Calculated properties

MgGeN2 (#122) by r2SCAN → ε_inf 4.72, lattice contribution to the static dielectric constant 4.01, refraction index 2.17, refractive index anisotropy (Δn) 0.081, R (below Eg) 0.137, electronic polarizability 6.20 Å³ per formula unit
Ba2MnS3 (#62) by HSE06 → ε_inf 4.83, refraction index 2.20, refractive index anisotropy (Δn) 0.038, R (below Eg) 0.140, electronic polarizability 21.6 Å³ per formula unit
CrSbS3 (#62) by r²SCAN+rVV10 and PBEsol+U → ε_inf 12.6, lattice contribution to the static dielectric constant 19.2, refraction index 3.55, refractive index anisotropy (Δn) 0.206, R (below Eg) 0.314, electronic polarizability 19.3 Å³ per formula unit
chalcopyrite InAlAs2 by r²SCANh → ε_inf 9.28, lowest Γ-point optical vibrational wavenumber 70 1/cm, highest phonon frequency at Γ with the non-analytical term correction 377 1/cm
Ba2SiSe4 (#11) by r²SCAN and r²SCAN+rVV10 → ε_inf 5.18, lattice contribution to the static dielectric constant 7.73, refraction index 2.28, refractive index anisotropy (Δn) 0.047, R (below Eg) 0.152, electronic polarizability 29.2 Å³ per formula unit
PbUO4 (#57) by HSE06 → ε_inf 4.94, refraction index 2.22, refractive index anisotropy (Δn) 0.053, R (below Eg) 0.144, electronic polarizability 12.5 Å³ per formula unit
C12H10MnN2O6 (#15) by r²SCAN+rVV10 and HSE06 → ε_inf 3.06, lattice contribution to the static dielectric constant 1.31, refraction index 1.75, refractive index anisotropy (Δn) 0.312, R (below Eg) 0.074, electronic polarizability 27.3 Å³ per formula unit
LiGeNbO5 (#62) by r2SCAN → ε_inf 3.72, lattice contribution to the static dielectric constant 8.90, refraction index 1.93, refractive index anisotropy (Δn) 0.089, R (below Eg) 0.101, electronic polarizability 11.1 Å³ per formula unit [experimental value: electronic permittivity 4.38 (single crystal, along a, polarized IR reflectance)]
NaB3H8 (#31) by r²SCAN and r²SCAN+rVV10 → ε_inf 2.72, refraction index 1.65, refractive index anisotropy (Δn) 0.068, R (below Eg) 0.060, electronic polarizability 8.37 Å³ per formula unit, wavenumber of the highest-lying longitudinal polar phonon 2559 1/cm
Ba4OI6 (P63mc) by r²SCAN and r²SCAN+rVV10 → ε_inf 3.85, lattice contribution to the static dielectric constant 4.52, refraction index 1.96, refractive index anisotropy (Δn) 0.008, R (below Eg) 0.105, electronic polarizability 50.2 Å³ per formula unit
Ag2GeSeS2 (Cmc21) by HSE06 → ε_inf 6.75, refraction index 2.60, refractive index anisotropy (Δn) 0.205, R (below Eg) 0.197, electronic polarizability 22.2 Å³ per formula unit
ZnBe3Te4 (#215) by HSE06 → ε_inf 6.93, refraction index 2.63, refractive index anisotropy (Δn) 0.000, R (below Eg) 0.202, electronic polarizability 30.6 Å³ per formula unit